We ran r2SCAN on MgZn₂O₃ (space group Imm2, No. 44) and found that its bulk modulus is 141 GPa.

When NaSrCrH₆ (space group F-43m, No. 216) is calculated with r2SCAN, the electron density-of-states effective mass is 2.7 m0, the effective density of states in the conduction band at 300 K is 1.1e+20 cm^-3, the energy distance to the next-lowest conduction band with the same spin orientation is 0.39 eV, the density-of-states mass md* for holes is 32 m0, the Nv at 300 K is 4.6e+21 cm^-3 and the VB1–VB2 splitting in the spin channel of the VBM is 0.00 eV.

We ran r2SCAN on TaNb₂Au (space group Cmmm, No. 65) and found that its occupation n_5d per Ta atom is 3.9, its band center ε_5d − EF of occupied Ta states is -1.77 eV, its occupation n_4d per Nb atom is 4.3, its band center ε_4d − EF of occupied Nb states is -1.85 eV, its occupation n_5d per Au atom is 9.6 and its band center ε_5d − EF of occupied Au states is -5.16 eV.

When a (101)-oriented surface of Zn₂TiO₄ (space group Imma, No. 74) (top layer a half-occupied layer of Zn, then Zn and 4 O) is calculated with r2SCAN, the mean in-plane tensile surface stress is -1.6 N/m.

When Ru₂PdGa₃ (space group P4/mmm, No. 123) is calculated with r2SCAN, the occupation n_4p per Ga atom is 2.0 and the band center ε_4p − EF of occupied Ga states is -4.21 eV.

We ran r²SCAN+rVV10 on glassy carbon-hydrogen (93 at.% C and 7 at.% H, mass density 2.408 g cm⁻³) (remark: a learned potential made the glass; this method failed its lab check; its conductivities tend to be low) and found that its Allen-Feldman thermal conductivity at 100 K is 0.441 W/(m·K), its Allen-Feldman thermal conductivity at 150 K is 0.814 W/(m·K), its Allen-Feldman thermal conductivity at 200 K is 1.19 W/(m·K), its Allen-Feldman thermal conductivity at 250 K is 1.53 W/(m·K), its Allen-Feldman thermal conductivity at 400 K is 2.28 W/(m·K) and its Allen-Feldman thermal conductivity at 500 K is 2.59 W/(m·K).

We ran r2SCAN on a (110)-oriented surface of Ta₅Si (space group Cmmm, No. 65) (top layer Ta, then Ta and Ta) and found that its E_vac − EF is 4.03 eV.

When Y on Al's site in Y4Al2O9 (space group P21/c) (site 4e at 0.35 0.68 0.89, in the growth that favours it most) is calculated with r²SCAN with HSE06 band edges, the ΔEf(q = +2) with the Fermi energy at the VBM is 0.08 eV, the ΔEf(q = +1) with the Fermi energy at the VBM is 0.44 eV, the ΔEf(q = 0) with the Fermi energy at the VBM is 1.73 eV, the ΔEf(q = -1) with the Fermi energy at the VBM is 7.42 eV and the ΔEf(q = -2) with the Fermi energy at the VBM is 13.20 eV.

When the WN(0001) (P-6m2)/Ba₃P₂O₈(0001) (R-3m) interface is calculated with r²SCAN+rVV10 with HSE06 band edges (remark: this method failed a lab check: a barrier's change between two metals on one substrate), the Schottky barrier to the conduction band is 6.15 eV and the Schottky barrier to the valence band is 0.912 eV.

We ran r2SCAN on GdCu₂ScO₂Se₂ (space group P4mm, No. 99) and found that its formation enthalpy is -2.07 eV per atom.

When a random solid solution of (AgₓCu₁₋ₓ)₂CdGeS₄ (x = 0.125) (space group Pmn2₁, No. 31) is calculated with HSE06, the computed bandgap energy is 1.65 eV.

We ran r2SCAN on a (101)-oriented surface of CaFe₂Si₂ (space group I4/mmm, No. 139) (3.6 Å slab) and found that its mean density of states in a window of roughly ±0.2 eV centred on EF is 0.660 states/eV per atom and its highest spin moment of any atom is 2.360 μB.

When NaBaGaSe₃ (space group Pnma, No. 62) is calculated with r²SCAN+rVV10, the Ga–Se nearest-neighbor distance is 2.35 Å, the Na–Se nearest-neighbor distance is 2.83 Å and the Ba–Se nearest-neighbor distance is 3.29 Å.

We ran r²SCAN+rVV10 on Sr₃Ag₂I₈ (space group C2/m, No. 12) and found that its energy above hull (E_hull) is 32 meV/atom, its cohesive energy Ec is 3.23 eV per atom, its ρ is 4.60 g/cc and its spin-orbit-corrected formation energy per atom is -1.379 eV per atom.

Measurements on SiC (3-layer polytype, F-43m) find a highest zone-centre phonon of 795 cm⁻¹ (Raman). When wurtzite SiC is calculated with PET-OMAD-S (machine-learned potential) (remark: without LO-TO splitting), the highest-frequency Γ mode without LO–TO splitting is 841 cm⁻¹.

When Nd₂TeS₂ (space group P-3m1, No. 164) is calculated with r2SCAN, the bulk modulus is 61 GPa.